First-principles data

Ti3Cr3Si2B [P-62m] by r²SCAN => shear modulus 138 GPa, Young's modulus E 327 GPa
monoclinic NaCoF3 [P21/c, #14] by r2SCAN+U => atomic volume 11.7 Å³/atom [observed: NaCoF3 (Pnma): volume 11.83 Å³/atom (293 K, diffraction)]
monoclinic Cs2Au2Hg [Cm, #8] by optB86b-vdW => net magnetization 0.00 μ_B/atom
tetragonal GaAlSb2 [P-4m2, #115] by PET-OMat-S (machine-learned potential) => atomic volume 30.1 Å³/atom
tetragonal CsAs4F13 [I-4, #82] by GGA-PBE => density ρ 3.30 g cm⁻³, formation energy ΔE_cp relative to the most competing phases -12 meV per atom, cohesive energy per atom 3.79 eV per atom
orthorhombic SrMgGe [Pnma, #62] by r²SCAN => net magnetization 0.00 μ_B/atom
tetragonal WIr2Ti [P4/mmm, #123] by r²SCAN => ΔE_f -0.57 eV per atom
cubic Nb3V [Fm-3m, #225] by GGA-PBEsol => atomic volume 16.4 Å³/atom
hexagonal NbP [P-6m2, #187], +1.5% biaxial strain parallel to (0001) by PET-OMAD-S (machine-learned potential) => lowest ω_opt(Γ) (< 0 if imaginary) 351.7 cm-1
monoclinic Ca4SbBr5 [C2/m, #12] by r2SCAN+rVV10 => density ρ 3.48 g cm⁻³, formation energy ΔE_cp relative to the most competing phases 15 meV per atom, cohesive energy per atom 3.94 eV per atom
orthorhombic AgTaTe3 [Cmcm, #63] by r²SCAN => density ρ 8.50 g cm⁻³, formation energy ΔE_cp relative to the most competing phases 70 meV per atom, electronic DOS g(E_F) 0.09 per eV per atom
cubic ScTi3C4 [Pm-3m, #221] by GGA-PBE => atomic volume 10.7 Å³/atom
monoclinic Hf2PS2Cl [Pm, #6], nanosheet, layer count 4 by PBE+D3(BJ) => cleaving energy 0.41 J m-2
trigonal NaBeSi2P [P3m1, #156] by HSE06 => calculated electronic band gap 1.19 eV
cubic RuCuAl [F-43m, #216] by rev-vdW-DF2 => atomic volume 15.2 Å³/atom
CdTc2O7S [P3m1] by an independent-particle absorption spectrum (r2SCAN, shifted to HSE06's gap) => Δn(589 nm) 0.405, refractive index at 589 nm 2.21, calculated optical absorption edge minus bandgap 0.06 eV
monoclinic KNaO [C2/c, #15] by GGA-PBE => net magnetization 0.00 μ_B/atom
rhombohedral Ba2NH [R-3m, #166], -1% biaxial strain parallel to (0001) by GGA-PBEsol => atomic volume 22.9 Å³/atom [observed: unstrained Ba2NH (R-3m): volume 23.97 Å³/atom (293 K, diffraction)]
orthorhombic Ba3WO5Cl2 [Imm2, #44] by r2SCAN+rVV10 => density ρ 5.66 g cm⁻³, cohesive energy per atom 5.86 eV per atom
tetragonal LaMo2B2 [I4/mmm, #139] by r2SCAN+rVV10 => N(E) within ~0.2 eV of E_F 0.244 states/eV per atom, directionally averaged bare plasma frequency 4.098 eV, ħω_p,ab 4.945 eV, Drude ħω_p (c-axis component) 1.217 eV, ρ_0λ averaged over transport directions 21.94 10⁻¹⁶ Ω m², ab-plane ρ × λ 15.81 10⁻¹⁶ Ω m²
tetragonal KNbO3 by BLYP (remark: doubtful) => m_h* (harmonic average over directions) 1.605 m₀
Sn2HfTiO6 [Fm-3m], on the lattice of Pb2HfTiO6 by LDA => electron effective mass m* 0.24 m₀
monoclinic Cs3LuF6 [P21/c, #14] by HSE06 => calculated direct band gap 8.06 eV
tetragonal Pd2TiTe2 [I-42d, #122] by r2SCAN+rVV10 => ε_static (polaron model input) 20.8, average LO phonon energy 28 meV
tetragonal Ba2InO3Br [P4/nmm, #129] by r2SCAN+rVV10 => ΔE_f -2.55 eV per atom
monoclinic Pt3BrCl5 [Cm, #8] by HSE06 => calculated direct band gap 2.46 eV
WMoN [I-4m2], (100) surface, 4.2 Å film by GGA-PBEsol => work function Φ 4.16 eV
ZnCdTe2 [P-4m2] by PET-OMAD-S (machine-learned potential) => polycrystalline shear wave velocity 1.767 km s⁻¹, elastic Debye temperature θ_D 187.4 K
monoclinic InTeI [P21/c, #14] by a calculation of effective masses (r2SCAN on HSE06+D3's structure, without spin-orbit coupling) => minimum eigenvalue of the hole effective-mass tensor 0.41 m₀, highest hole effective mass in any crystal direction 2.65 m₀, energy separation between the highest and second-highest valence bands at the VBM k-point 0.14 eV, smallest vertical gap to the next band up among states near the conduction band edge 0.11 eV, smallest separation ΔE_min to the next band for near-edge hole states 0.03 eV
rhombohedral BaCu2Si [R-3m, #166] by GGA-PBEsol => ΔE_f -0.28 eV per atom
monoclinic K2S2O7 [C2, #5] by r²SCAN => calculated electronic band gap 6.00 eV
rhombohedral Be2Nb2O5 [R3m, #160] by r²SCAN => net magnetization 0.02 μ_B/atom